DFT results

Task: estimate the r2SCAN meta-GGA result for LaTaN<sub>2</sub>S (P4mm, #99).
Answer: heat of formation -1.7 eV atom⁻¹

Task: estimate the r²SCAN+rVV10 result for RhTeCl (C2/m, #12) (at 300 kelvin).
Answer: frequency below which phonons contribute 50% of κ<sub>L</sub> 56 cm-1 and frequency below which phonons contribute 90% of κ<sub>L</sub> 100 cm-1

Q: What does r2SCAN meta-GGA give for Y<sub>2</sub>Ni<sub>3</sub>Al (P6<sub>3</sub>/mmc, #194)?
A: The principal component of the electric field gradient at the aluminum site is -0.52 ×10²¹ V/m², the EFG asymmetry parameter η at the Al site is 0.00, the absolute value of the nuclear quadrupole coupling constant of aluminum is 1.85 MHz and the frequency of the uppermost Al NQR line is 0.554 MHz.

Task: estimate the r²SCAN+rVV10 result for amorphous B–C (40 at.% B and 60 at.% C, ρ = 2.356 g/cm³) (remark: a learned potential made the glass).
Answer: Young's modulus (Y) 284.625 GPa, average atomic coordination 3.700, bond length (mean) 1.586 Å, formation energy 0.426 eV atom⁻¹ and hydrostatic pressure -1.184 GPa

Task: estimate the HSE06 hybrid DFT result for ScCrO<sub>2</sub>Cl<sub>2</sub> (Pmm2, #25).
Answer: calculated band-gap energy 3.5 eV

Task: estimate the r2SCAN meta-GGA result for CaMg<sub>5</sub> (Cmmm, #65).
Answer: reflectance at 450 nm 79 %, reflectance at 550 nm 83 %, reflectance at 633 nm 84 % and reflectance at 650 nm 84 %

Q: What does r²SCAN+rVV10 with HSE06 band edges give for Pm-3m Sr<sub>3</sub>BiN (110)/F-43m InSb (110)?
A: The conduction band offset of Sr<sub>3</sub>BiN with respect to InSb is 0.64 eV.

Task: estimate the HSE06 hybrid DFT result for InCr<sub>2</sub>F<sub>6</sub> (C2, #5).
Answer: calculated band-gap energy 3.2 eV

Q: What does HSE06 hybrid DFT give for F on O's site next to N on O's site in ZrSiO4 (I41/amd) (remark: F_O–N_O(+5) may not be converged; the host may rearrange around F_O–N_O(+5))?
A: The metastable (5+/4+) charge transition level above the VBM is 1.31 eV and the metastable (5+/4+) charge transition level below the CBM is 5.14 eV.

Q: What does r2SCAN meta-GGA give for NiPt<sub>2</sub>B (Pnma, #62)?
A: The average Bader volume per Ni atom is 10.0 Å^3, the average Bader volume per Pt atom is 16.4 Å^3 and the average Bader volume per B atom is 6.1 Å^3.

Q: What does r2SCAN meta-GGA give for the (11-2) surface of Cu3GaAl2Se6 (C2) (ending in 3 Cu over 3 Se, 3 Cu, 3 Se and Ga2Al, from the bulk band edges)?
A: The surface ionization potential is 5.1 eV.

Q: What does r2SCAN meta-GGA give for Ca<sub>6</sub>GeSi<sub>2</sub> (Immm, #71)?
A: The resistivity × MFP, worst axis is 158 ×10⁻¹⁶ Ω m² and the spin polarization P of the electric current is 2 %.

Q: What does r2SCAN meta-GGA give for LuCuSi (P63/mmc)?
A: The absolute value of the nuclear quadrupole coupling constant of copper is 34.4 MHz, the frequency of the uppermost Cu NQR line is 17.2 MHz, the principal component of the electric field gradient at the silicon site is 0.79 ×10²¹ V/m² and the EFG asymmetry parameter η at the Si site is 0.00.

Q: What does r2SCAN meta-GGA give for Mn<sub>3</sub>Pd<sub>12</sub>Te (P4/mmm, #123)?
A: The plasma frequency ω<sub>p</sub> is 3.48 eV, the v<sub>F</sub>,rms is 3.26 ×10⁵ m/s, the λ × ρ<sub>0</sub> is 16.4 ×10⁻¹⁶ Ω m², the smallest principal plasma frequency is 2.76 eV, the largest intraband plasma frequency is 3.79 eV and the resistivity × MFP along the best axis is 14.0 ×10⁻¹⁶ Ω m².

Q: What does PBE0 give for the nitrogen-vacancy pair (NO–VO) in monoclinic ZrO<sub>2</sub> (remark: the host may rearrange around N_O–v_O(+7); N_O–v_O(+7) may not be converged)?
A: The complex binding energy (N<sub>O</sub><sup>5+</sup> + V<sub>O</sub><sup>2+</sup> -> (N<sub>O</sub>–V<sub>O</sub>)<sup>7+</sup>, positive = bound) is -0.91 eV.

Task: estimate the HSE06 hybrid DFT result for TaAgPtZn (I-4m2) (on the lattice of TaRhPtZn).
Answer: mean density of states in a window of roughly ±0.2 eV centred on E<sub>F</sub> 0.169 states/eV per atom and mean carrier speed at the Fermi energy 3.811 10⁵ m/s

Task: estimate the HSE12 result for hexagonal Fe<sub>3</sub>Sn.
Answer: mean density of states in a window of roughly ±0.2 eV centred on E<sub>F</sub> 0.268 states/eV per atom, spin polarization near E<sub>F</sub> -17.88 % and maximum spin magnetic moment on a single atom 3.166 Bohr magnetons
In the lab, it shows an ordered moment of 2.2 μB (for Fe, saturation magnetisation).

Task: estimate the r²SCAN+rVV10 result for C<sub>5</sub>H<sub>8</sub>CuO<sub>5</sub> (P2<sub>1</sub>/c, #14).
Answer: ΔE<sub>hull</sub> 131 meV atom⁻¹, cohesive energy per atom 4.63 eV atom⁻¹ and ρ 2.16 g/cm3

Task: estimate the r²SCAN+rVV10 result for a F-43m CdS (100)/P4/nmm BiOF (001) junction.
Answer: W<sub>sep</sub> 0.447 J m-2, shortest nearest-neighbor distance across the interface 2.38 Å and interface dipole barrier 0.481 eV

Q: What does r²SCAN + spin-orbit coupling give for n-type carriers in ZrTi<sub>2</sub>Ni<sub>4</sub>As<sub>4</sub> (Pm, #6) (remark: The undoped crystal's own electrons and holes change the coefficient by 10 μV/K or more up to 10²¹ per cm³ at 300 K, up to 10²¹ at 600 K and up to 10²¹ at 900 K, and the second set's often at heavier doping and lower temperature too. Those values hang on the overlap, and on giving electrons and holes the same relaxation time. r2SCAN can close a real gap. HSE06 gives these bands no gap)?
A: The peak relaxation-time-normalized power factor at 300 K is 3.7 ×10¹⁰ W/(m K² s), the peak relaxation-time-normalized power factor at 600 K is 2.7 ×10¹⁰ W/(m K² s) and the peak relaxation-time-normalized power factor at 900 K is 1.2 ×10¹⁰ W/(m K² s).

Q: What does r²SCAN+rVV10 give for PtTe<sub>2</sub>F (C2/m, #12) (at 300 kelvin)?
A: The third-order anharmonic force in classically sampled thermal configurations as a percent of the harmonic force is 18, the percent of heat-carrying phonon scattering due to four-phonon processes is 8 and the off-diagonal contribution to lattice thermal conductivity in percent is 2.

Task: estimate the r2SCAN meta-GGA result for SrPb4SeS4 (Imm2).
Answer: heat of formation -1.0 eV atom⁻¹

Q: What does r2SCAN meta-GGA give for KCaCuF<sub>6</sub> (Imma, #74)?
A: The occupation n_3p per K atom is 6.0, the band center ε_3p − E<sub>VBM</sub> of occupied K states is -9.87 eV, the occupation n_3d per Cu atom is 8.7, the band center ε_3d − E<sub>VBM</sub> of occupied Cu states is -3.50 eV, the occupation n_2p per F atom is 5.7 and the band center ε_2p − E<sub>VBM</sub> of occupied F states is -2.04 eV.

Task: estimate the r2SCAN meta-GGA result for BaMg(SeO<sub>4</sub>)<sub>2</sub> (R-3, #148).
Answer: rate of change of the band gap with pressure 25.9 meV/GPa, calculated band gap volume deformation potential -1.29 eV, calculated hydrostatic deformation potential of the lowest direct gap (dE/d ln V) -1.06 eV and bulk modulus B 49.7 GPa

Q: What does r2SCAN meta-GGA give for PrBi<sub>2</sub>O<sub>4</sub>I (P4/mmm, #123) (at 300 kelvin)?
A: The third-order anharmonic force in classically sampled thermal configurations as a percent of the harmonic force is 16, the percent of heat-carrying phonon scattering due to four-phonon processes is 17 and the off-diagonal contribution to lattice thermal conductivity in percent is 4.

Q: What does rVV10 give for W<sub>3</sub>MoS<sub>4</sub>Te<sub>4</sub> (Cm, #8)?
A: The lowest ω<sub>opt</sub>(Γ) (< 0 if imaginary) is 59.42 cm-1.

Q: What does r²SCAN+rVV10 give for the RuAl (110)/YF<sub>3</sub> (001) (β-YF3 type) interface (remark: this method failed a lab check: a work of adhesion's change between two substrates)?
A: The W<sub>sep</sub> is 0.720 J m-2, the interfacial work of adhesion (bounded above by 2γ of the metal) is 0.723 J m-2 and the Young–Dupré contact angle is 137 deg.

Task: estimate the DFT-LDA result for Sr<sub>2</sub>CuZn (R3m, #160) (in the Sr<sub>2</sub>PtZn lattice).
Answer: mean density of states in a window of roughly ±0.2 eV centred on E<sub>F</sub> 0.674 states/eV per atom and mean carrier speed at the Fermi energy 4.888 10⁵ m/s

Q: What does rVV10 give for C<sub>8</sub>H<sub>12</sub>O<sub>4</sub> (P-1, #2) (under 6 GPa) (remark: doubtful)?
A: The electron band mass is 3.02 m_e.

Q: What does HSE06 + spin-orbit coupling give for holes in Bi<sub>3</sub>ScO<sub>7</sub> (C222<sub>1</sub>, #20)?
A: The Seebeck coefficient (1e+18 cm⁻³ doping, 900 K) is -53 μV K⁻¹, the Seebeck coefficient (1e+19 cm⁻³ doping, 900 K) is -47 μV K⁻¹, the Seebeck coefficient (1e+20 cm⁻³ doping, 900 K) is 19 μV K⁻¹ and the Seebeck coefficient (1e+21 cm⁻³ doping, 900 K) is 133 μV K⁻¹.

Q: What does HSE06 hybrid DFT give for NiSi3P4 (I-42m)?
A: The calculated band-gap energy is 0.9 eV.

Task: estimate the r2SCAN meta-GGA result for Zr<sub>3</sub>Cu<sub>4</sub>Si<sub>4</sub> (Immm, #71).
Answer: pressure coefficient of the highest-frequency mode 4.4 cm-1/GPa, mode Grüneisen parameter γ(ω<sub>max</sub>) 1.72, minimum mode Grüneisen parameter for frequencies at or above 50 cm-1 1.3 and volumetric elastic modulus 156 GPa